Experiment gives SrHfO3 (Pnma) a band gap of 6.1 eV (film, spectroscopic ellipsometry). Experiment gives SrHfO3 (cubic perovskite, Pm-3m) a band gap of 6.1 eV. hybrid DFT (HSE06) predicts that SrHfO3 (space group Imma) has a computed smallest direct band-gap energy Eg,dir of 5.72 eV, a computed band gap with SOC of 5.62 eV and a computed direct band gap with SOC of 5.64 eV.
r2SCAN+rVV10 predicts that rhombohedral RbIO₃(112̄0) grown on cubic BaSe(100) has a work of separation of 0.443 J/m2, a shortest interatomic distance across the interface of 2.64 Å and an interface dipole (ID) of 0.0111 eV.
Experimentally, Al2O3 (C2/m) has a band gap of 7.4 eV (θ). DD-RSH-CAM predicts that theta-Al₂O₃ has a computed largest energy gap near the Fermi level of 8.851 eV and a computed highest occupied to lowest unoccupied eigenvalue gap of 8.851 eV.
r2SCAN+rVV10 gives ZnCN₃H₆I₃ (space group P1, triclinic) an electron m* at 3° relative to the a axis of 0.23 m0, a me* at 7° from b of 0.52 m0 and an electron effective mass at 7° from the normal to the ab plane of 0.55 m0.
r2SCAN+rVV10 shifted to the HSE06 gap gives RbGaHfSe3 (space group P21/m) a computed E_onset − Eg of 0.42 eV, an energy at which direct absorption first reaches 10 per micrometre of 2.09 eV and an ideal solar cell efficiency for a 0.5 μm thick absorber with direct absorption only of 10.3 %.
DFT (PBEsol) gives Ni2Au (space group I4/mmm) (remark: without LO-TO splitting) a highest phonon wavenumber at q = 0 (without LO–TO splitting) of 247 1/cm.
DFT (r2SCAN) predicts that W₅VNb₆ (space group Immm, orthorhombic) has a Drude plasma frequency of 5.03 eV, an rms electron group velocity at EF of 4.87 ×10⁵ m/s, a ρλ of 10.4 ×10⁻¹⁶ Ω m², a lowest Drude plasma frequency of 4.78 eV, a maximum plasma frequency of 5.41 eV and a product of resistivity and electron mean free path along the most favourable axis of 8.91 ×10⁻¹⁶ Ω m².
hybrid DFT (HSE06) predicts that a native oxygen interstitial (Oᵢ) in WLi₄O₅ (space group P1̄, triclinic) has a (-2/0) thermodynamic transition level above the valence band edge of 3.87 eV and a (-2/0) thermodynamic transition level below the conduction band edge of 1.19 eV.